Simulation summary

CoPdNi6Ge4 [P4mm], 1 + 1 superlattice by PET-OMat-S (machine-learned potential) -> volume 13 Å³ per atom
Cs2KCeBr6 [Fm-3m] by r2SCAN+U -> volume 43 Å³ per atom
trigonal Mn<sub>4</sub>Fe<sub>2</sub>Ga<sub>3</sub> [P-3m1, trigonal] by r2SCAN -> volume 14 Å³ per atom
orthorhombic Sc<sub>3</sub>Mg<sub>2</sub>Pd<sub>3</sub> [Immm, orthorhombic] by r2SCAN -> volume 19 Å³ per atom
monoclinic ordered In<sub>0.5</sub>GaAl<sub>0.5</sub>O<sub>3</sub> [C2/m, monoclinic] by r2SCAN -> volume 11 Å³ per atom
orthorhombic TbPtC<sub>2</sub> [Amm2, orthorhombic], +1% uniaxial strain along [100] by PBEsol -> volume 14 Å³ per atom
hexagonal Mg<sub>2</sub>CoIn<sub>3</sub> [P6<sub>3</sub>/mmc, hexagonal] by r2SCAN -> volume 21 Å³ per atom
rhombohedral FrBaF<sub>3</sub> [R3c, rhombohedral] by PET-MAD-S 1.6 (machine-learned potential) -> volume 26 Å³ per atom
WRe [Fd-3m] by r2SCAN -> volume 15 Å³ per atom
rhombohedral Ca<sub>2</sub>AuO<sub>2</sub>Cl [R-3m, rhombohedral] by r2SCAN -> volume 19 Å³ per atom
Cu3CoCr8Se16 [P-4m2] by r2SCAN -> volume 20 Å³ per atom
Ba4Y2Cu6O13 [Fmmm] by r2SCAN -> volume 14 Å³ per atom; vs measured: Ba4Y2Cu6O13 (Pmmm): volume = 13.92 Å³/atom (diffraction)